## EuMg2 (P63/mmc, Z = 4, diffraction)
Lab-measured results
unit-cell volume: 364.8 Å³

## FeCu2SnS4 (P-42m, 8 atoms per cell, diffraction)
Lab-measured results
unit-cell volume: 158.7 Å³

## C12H14CuN4O5 (C2, 72 atoms per cell, 293 K, diffraction)
Lab-measured results
unit-cell volume: 679 Å³

## HgWO4 (C2/c, Z = 4, 295 K, diffraction)
Lab-measured results
unit-cell volume: 323.3 Å³

## AgCN6H3 (C2/c, Z = 8, 233 K, diffraction)
Lab-measured results
unit-cell volume: 967.4 Å³

## MnBe2 (C14, P63/mmc, 12 atoms per cell)
Lab-measured results
unit-cell volume: 107.7 Å³

## C4H2ClS4 (C2/m, Z = 8, 293 K, diffraction)
Lab-measured results
unit-cell volume: 1493 Å³

## Cs2PdI2Br4 (I4/mmm, 18 atoms per cell, diffraction)
Lab-measured results
unit-cell volume: 654.8 Å³

## SbCN6H3 (P-1, Z = 2, 173 K, diffraction)
Lab-measured results
unit-cell volume: 289.8 Å³

## CePt3Si (tetragonal, P4mm, 5 atoms per cell, single crystal)
Lab-measured results
unit-cell volume: 90.23 Å³

## Eu2BBrN2 (R-3m, hexagonal axes, Z = 3, single crystal, single-crystal X-ray diffraction)
Lab-measured results
unit-cell volume: 382 Å³

## Zn3MoN4 (Pmn21, Z = 2, 295 K, diffraction)
Lab-measured results
unit-cell volume: 197.3 Å³

## Cs2PtCl6 (cubic, Fm-3m, 36 atoms per cell, powder X-ray diffraction)
Lab-measured results
unit-cell volume: 1058 Å³

## NbNiB (Cmcm, Z = 4, diffraction)
Lab-measured results
unit-cell volume: 136.9 Å³

## CdAs2O6 (PbSb2O6 type, P-31m, 9 atoms per cell)
Lab-measured results
unit-cell volume: 98.39 Å³

## HfNCl (R-3m, hexagonal axes, Z = 6, single crystal, single-crystal X-ray diffraction)
Lab-measured results
unit-cell volume: 307.1 Å³